Computed values

When the Co-Ni compound CoNi₃ [P-6m2] is calculated with HSE06 (remark: doubtful: the cells may be in different spin or electronic states, so their differences needn't come from the stated change), the density of states within about 0.2 eV of the Fermi energy is 0.465 states/eV per atom, the electron spin polarization in an energy window around E_F is -57.62 % and the maximum atom-resolved spin moment is 2.123 Bohr magnetons. As measured, CoNi3 (Fm-3m) has an ordered moment of 1.9 μB (for Co, neutron diffraction).

When Cd3Y4Fe2 [P2/m] is calculated with r2SCAN, the density of states within about 0.2 eV of the Fermi energy is 0.692 states/eV per atom, the electron spin polarization in an energy window around E_F is -11.00 %, the arithmetic mean of the Voigt and Reuss shear moduli is 27.27 GPa, the VRH-averaged elastic modulus E is 70.71 GPa, the maximum atom-resolved spin moment is 2.328 Bohr magnetons and the Poisson's ratio (Hill) is 0.296.

When the Ru-Ir-Ni-Al compound RuIrNi₂Al₄ [Pmm2] (under biaxial strain of +1.5% in the (001) plane) is calculated with r2SCAN (remark: doubtful: the k-mesh, or the interpolation on it, may be too coarse), the density of states within about 0.2 eV of the Fermi energy is 0.409 states/eV per atom.

We ran r2SCAN on the Ti-Nb-Ru compound TiNbRu₂ [P4/mmm] (sheared by +1.2% between the [100] and [001] axes) and found that its density of states within about 0.2 eV of the Fermi energy is 0.950 states/eV per atom, its Fermi-surface average of v_F is 3.338 10⁵ m/s, its E_strain is 0.601 meV atom⁻¹ and its τ is 1.040 GPa.

When MnCo3Pd2Ni2 [P-4m2] is calculated with PBEsol, the density of states within about 0.2 eV of the Fermi energy is 0.959 states/eV per atom, the electron spin polarization in an energy window around E_F is -53.74 %, the maximum atom-resolved spin moment is 3.427 Bohr magnetons, the E_MCA (positive: easy axis, negative: easy plane) is 0.020 meV atom⁻¹, the K_u is 0.270 MJ/m³ and the orbital moment of the most magnetic element is 0.009 Bohr magnetons.

When MgCd₂Hg₂Te₅ (magnesium cadmium mercury telluride) [C2/m] (at 2 GPa) is calculated with PBEsol, the density of states within about 0.2 eV of the Fermi energy is 0.421 states/eV per atom.

We ran PBEsol on W4Ru [I4/mmm] (on the lattice of W4Ag) and found that its density of states within about 0.2 eV of the Fermi energy is 1.143 states/eV per atom, its direction-averaged Drude plasma frequency is 5.885 eV, its Drude ħω_p (ab-plane component) is 5.866 eV, its ħω_p,c is 5.923 eV, its ρ × λ (directional average) is 6.809 10⁻¹⁶ Ω m² and its basal-plane resistivity scaling figure of merit (ρ_0λ) is 6.804 10⁻¹⁶ Ω m².

We ran LDA (VWN) on Cu5In [C2/m] (+3% biaxial strain in the (001) plane) and found that its density of states within about 0.2 eV of the Fermi energy is 0.319 states/eV per atom.

We ran rSCAN on the Mg-Hf-Ru-Au compound MgHfRuAu [F-43m] (using the MgHfRuRh cell parameters) and found that its density of states within about 0.2 eV of the Fermi energy is 0.497 states/eV per atom and its Fermi-surface average of v_F is 5.901 10⁵ m/s.

We ran PBEsol on CdHg₂Te₃ (cadmium mercury telluride) [F222] and found that its density of states within about 0.2 eV of the Fermi energy is 0.373 states/eV per atom.

When Hf₂VSe₄Te₂ [P3m1] is calculated with MGGAC, the density of states within about 0.2 eV of the Fermi energy is 0.235 states/eV per atom, the electron spin polarization in an energy window around E_F is 64.17 % and the maximum atom-resolved spin moment is 1.718 Bohr magnetons.

When γ′-trinickel aluminide ((001) in-plane biaxial strain of +1.6%, no out-of-plane cell relaxation) is calculated with HSE06, the density of states within about 0.2 eV of the Fermi energy is 0.235 states/eV per atom, the electron spin polarization in an energy window around E_F is 21.44 %, the maximum atom-resolved spin moment is 0.542 Bohr magnetons, the E_strain is 6.669 meV atom⁻¹ and the mean biaxial stress (tension positive) is 5.784 GPa. When unstrained Ni3Al (cubic Cu3Au type (L1_2), Pm-3m) is measured, the ordered moment is 0.075 μB (for Ni, magnetisation).